Calculated properties

- BiTaO4 (Pnc2), hole transport: HSE06 + spin-orbit coupling maximum PF/τ at 300 K 19 ×10¹⁰ W/(m K² s), maximum PF/τ at 600 K 30 ×10¹⁰ W/(m K² s), maximum PF/τ at 900 K 33 ×10¹⁰ W/(m K² s)
- Y2Au6Ga (P-3m1): r2SCAN CIE L* 88, a* value -4, yellowness (b*) 10, C* value in CIELAB color space 11
- Al4GaNP4 (Imm2), +1% uniaxial deformation along [001]: PBEsol directionally averaged hole effective mass (harmonic mean) 0.430 m0, energy difference ΔE with respect to the unstrained lattice 0.452 meV atom⁻¹, longitudinal stress in uniaxial tension (+) or compression (−) 0.848 GPa
- Ca2Rh5B2Sb (P4/mbm): r2SCAN CIE L* 76, a* value -2, yellowness (b*) 6, C* value in CIELAB color space 6
- ZnV2O6 (Pbcn): r2SCAN rigidity modulus 61.4 GPa, elastic modulus 163 GPa, Poisson ratio (ν) 0.33, mass density 4.84 g cm⁻³, K 159 GPa, elastic anisotropy index Aᵁ 0.76 [experiment: ZnV2O6 (C2): density = 4350 kg/m³; ZnV2O6 (monoclinic ambient phase, C2/m): bulk modulus = 129 GPa (300 K, high-pressure synchrotron powder XRD)]
- CsNpVBr6 (P312): HSE06 max. abs. magnetic moment per Np atom (within atomic spheres) 3.77 μ_B, max. abs. magnetic moment per V atom (within atomic spheres) 2.59 μ_B
- AuGa3As2Se2 (P-4m2): r2SCAN0 calculated E_gap 1.34 eV
- Ga2AlBSb4 (P3m1), +2% biaxial strain in (0001), no Poisson relaxation: PBEsol density of states within about 0.2 eV of the Fermi energy 0.058 states/eV per atom, energy difference ΔE with respect to the unstrained lattice 8.692 meV atom⁻¹, avg. in-plane stress (+ = tension) 2.559 GPa
- Nd3BiO4Cl4 (Pmm2): r2SCAN shifted to the HSE06 gap (remark: 4f levels left out) optical absorption edge at 1 μm⁻¹ (direct transitions only) 5.03 eV, calculated E_onset − E_g 0.10 eV, optical absorption edge at 10 μm⁻¹ (direct transitions only) 5.72 eV, direct optical absorption coefficient α at λ = 589 nm 0.00 per μm, theoretical maximum power conversion efficiency of a 0.5 μm thick solar cell from direct absorption 0.0 %
- Zn2SiO4-II, ion: H, by: interstitial, directions: 3: r2SCAN (on a learned potential's structures, which DFT didn't relax again where its forces were small, with any size correction from that potential's own relaxations) 3D migration barrier of interstitial H 1.22 eV
- Ca3Ni7Pd2 (R-3m): r2SCAN + spin-orbit coupling orbital moment μ_L of Pd for spins parallel to the c axis 0.008 μ_B
- Cs2OsCl4F2 (I4/mmm): r2SCAN+rVV10 basal-plane hole effective mass 1.7 m0
- Zr4CoAl (I422): r2SCAN enthalpy of formation -0.19 eV per atom
- HfZr2NbN4 (P4/mmm), (110) surface, 9.0 Å film: HSE03 (remark: doubtful: it includes the strain energy of another functional's geometry) γ_surf 1.43 J m⁻²
- c-In2O3, C_{O}–F_{O} complex: PBE0 pair binding energy (positive if bound) for (C_{O}-F_{O})^+3 formed from C_{O}^+2 + F_{O}^+1 -0.26 eV
- ZrSn3TeSe7 (Pm): rVV10 average volume per atom 28.0 Å^3/atom